## AlAu<sub>3</sub>CaIn (C2/c)
r2SCAN results
bare intraband plasma frequency ħω_p: 4.37 eV
lowest of the three principal unscreened plasma energies: 3.03 eV
lowest plasmon energy ħω_pl: 10.36 eV
plasmonic quality factor −ε<sub>1</sub>/ε<sub>2</sub> at 633 nm: 0.83
opaque-surface solar absorptance α<sub>sol</sub>: 28 %
VLT (10 nm film): 24 %

## In<sub>4</sub>MoRh<sub>5</sub> (P4/mmm)
r2SCAN results
electronic DOS at the Fermi energy: 0.45 per eV per atom

## Al<sub>2</sub>B<sub>2</sub>BaO<sub>7</sub> (R32), valence-band holes
r2SCAN + spin-orbit coupling results
remark: The holes are so heavy that they may hop rather than move in bands, which the calculation assumes
(S²σ/τ)_max at room temperature: 15 ×10¹⁰ W/(m K² s)
(S²σ/τ)_max at T = 600 K: 16 ×10¹⁰ W/(m K² s)
(S²σ/τ)_max at T = 900 K: 17 ×10¹⁰ W/(m K² s)

## O<sub>3</sub>V (P6<sub>3</sub>22)
HSE06 results
net magnetic moment μ: 0.2 μB/atom

## Br<sub>6</sub>Ta<sub>2</sub>Zn (C2/m)
r2SCAN+D3(BJ) results
⟨d⟩ from the Zn site to its 6 NNs: 2.592 Å

## CoFeNi (I4mm)
r2SCAN results
remark: elastically unstable
density ρ: 8.66 g/cm³

## RuTi<sub>2</sub>Zr (P4mm)
HSE06 results
lowest zone-centre optic mode frequency (negative when imaginary): 131.3 1/cm

## half-Heusler YNiBi (F-43m)
r2SCAN results
remark: without LO-TO splitting
highest-frequency Γ mode without LO–TO splitting: 180 1/cm

## Bi<sub>2</sub>HfMgO<sub>8</sub> (Imm2)
r2SCAN+rVV10 results
formation energy per atom: -2.0 eV per atom

## C<sub>2</sub>Co<sub>3</sub> (P4/mbm)
r2SCAN results
V/N: 9 Å3/atom

## B<sub>4</sub>Pu (P4/mbm)
r2SCAN results
B–B nearest-neighbor distance: 1.63 Å
Pu–B nearest-neighbor distance: 2.72 Å

## Mg6Ge2Si (Immm), at 300 K
r2SCAN results
frequency at 50% cumulative lattice thermal conductivity for 100 nm grains: 102 1/cm
frequency at 90% cumulative lattice thermal conductivity for 100 nm grains: 224 1/cm

## Mn4Co3 (R-3), (10-11) surface, ending in half a plane of Mn over Mn and Co
r2SCAN results
γ<sub>surf</sub>: 2.5 J/m²

## CrSiTe<sub>3</sub> (R-3)
r2SCAN+rVV10 results
calculated E<sub>gap</sub>: 0.7 eV
measured: band gap = 0.4 eV (layered rhombohedral R-3, single crystal, 300 K, UV-visible absorption)

## BeCd<sub>3</sub>Se<sub>4</sub> (P-43m), selenium vacancy defect, in the growth that favours it most
r2SCAN+rVV10 with HSE06 band edges results
E<sub>f</sub>(q = +2, E<sub>F</sub> = E<sub>VBM</sub>): -0.51 eV
E<sub>f</sub>(q = +1, E<sub>F</sub> = E<sub>VBM</sub>): 0.70 eV
E<sub>f</sub>(q = 0, E<sub>F</sub> = E<sub>VBM</sub>): 0.97 eV
E<sub>f</sub>(q = -1, E<sub>F</sub> = E<sub>VBM</sub>): 3.67 eV
E<sub>f</sub>(q = -2, E<sub>F</sub> = E<sub>VBM</sub>): 6.02 eV

## As<sub>2</sub>MnNi (Pmn2<sub>1</sub>)
r2SCAN results
V/N: 15 Å3/atom

## TiCu2 (Cmcm)
r2SCAN results
plasma frequency ω<sub>p</sub>: 3.05 eV
rms band velocity at the Fermi level: 4.00 ×10⁵ m/s
product of electrical resistivity ρ and carrier mean free path λ: 21.8 ×10⁻¹⁶ Ω m²
minimum plasma energy ħω_p: 2.01 eV
largest principal value of ω<sub>p</sub>: 4.03 eV
product of resistivity and electron mean free path along the most favourable axis: 12.7 ×10⁻¹⁶ Ω m²

## Ag<sub>7</sub>Cu<sub>2</sub> (P-31m), at 6 GPa
r2SCAN+D4 results
V/N: 15 Å3/atom

## Be<sub>3</sub>Se<sub>4</sub>Zn (P-43m), substitutional aluminum impurity at the beryllium site, in the growth that favours it most
r2SCAN with HSE06 band edges results
E<sub>f</sub>(q = +1, E<sub>F</sub> = E<sub>VBM</sub>): -1.47 eV
E<sub>f</sub>(q = -1, E<sub>F</sub> = E<sub>VBM</sub>): 5.18 eV

## AlAu<sub>4</sub>Sn<sub>3</sub>Sr<sub>2</sub> (P-4m2)
r2SCAN results
electron occupation of the 5d subshell per gold atom: 9.7
barycentre of the filled part of the Au 5d band referenced to the Fermi energy: -5.11 eV
electron occupation of the 3p subshell per aluminum atom: 2.4
barycentre of the filled part of the Al 3p band referenced to the Fermi energy: -3.13 eV
electron occupation of the 5s subshell per tin atom: 1.6
barycentre of the filled part of the Sn 5s band referenced to the Fermi energy: -7.62 eV

## CoTe (R3m)
r2SCAN results
Co-site μ<sub>spin</sub> magnitude (incl. SOC): 1.12 μB

## F<sub>6</sub>Na<sub>2</sub>Pt (P321)
r2SCAN results
optical permittivity ε<sub>opt</sub>: 2.16
ionic dielectric constant: 2.43
refractive index: 1.47
birefringence: 0.028
R (below E<sub>g</sub>): 0.036
clamped-ion polarisability: 8.49 Å³ per formula unit
measured: refractive index = 1.469 (single crystal, middle principal value)

## Li<sub>2</sub>N<sub>11</sub>Sc<sub>6</sub>V<sub>2</sub>YZr (Pm), double counting: fixed, bands: r2scan, kelvin: 600
r2SCAN+DMFT at 600 K with a fixed double counting results
minimum of the magnetic-ion character at the VBM and at the CBM (DMFT, 0 if gapless or if the gap is set by a wide band): 0.00 %

## Co3PtAl4 (P4/mmm)
r2SCAN results
density ρ: 8.14 g/cm³
ΔE vs. competing phases: 19 meV per atom
atomisation energy per atom: 4.94 eV per atom
D(E<sub>F</sub>): 0.25 per eV per atom

## As<sub>2</sub>CdCs<sub>4</sub> (R-3m)
LAK results
harmonic mean of the directional hole effective masses: 1.374 m₀

## PrHg(110) covered by TiSi<sub>2</sub>(021) [Cmcm]
r2SCAN+rVV10 results
work of separation (WoS): 2.34 J/m²
shortest interatomic distance across the interface: 2.57 Å
contact potential V<sub>c</sub>: 1.54 eV

## Ti8ON7 (Fm-3m), dilute Cu solute
r2SCAN results
remark: it replaces Ti
ΔH<sub>sol</sub> at saturation: 3.16 eV
volume change: -0.3 Å³ per solute atom

## Cu2Ga2Te3S (C2)
r2SCAN+rVV10 results
electron effective mass m<sub>n</sub>* (density of states): 0.12 m₀
conduction band effective density of states N<sub>c</sub> at room temperature: 1e+18 per cm³
ΔE to next CB: 0.83 eV
hole effective mass: 0.45 m₀
DOS effective mass m*<sub>DOS</sub> (holes): 0.62 m₀
N<sub>V</sub> (300 K): 1.2e+19 per cm³

## KTlB2Cl8 (R-3)
r2SCAN+rVV10 shifted to the HSE06 gap results
static refractive index n(0): 1.75
optical permittivity ε<sub>opt</sub>: 3.06
refractive index n (λ = 589 nm): 1.77
zero-frequency electronic birefringence Δn(0): 0.000
birefringence Δn at 589 nm: 0.001
reciprocal dispersive power: 42

## C16H13ClFN3O2S (P-1)
HSE06 results
calculated E<sub>gap</sub>: 2.6 eV

## AgKTe (P6<sub>3</sub>/mmc), at 300 K
r2SCAN+rVV10 results
a-axis lattice thermal conductivity of a single 100 nm grain: 1.2 W m-1 K-1
b-axis lattice thermal conductivity of a single 100 nm grain: 1.2 W m-1 K-1
single-grain lattice thermal conductivity κ<sub>l</sub> (c axis, 100 nm grain): 0.51 W m-1 K-1

## Pnnm NiSb2(010) on P3121 GeO2(10-10)
r2SCAN+rVV10 results
shortest interatomic distance across the interface: 1.96 Å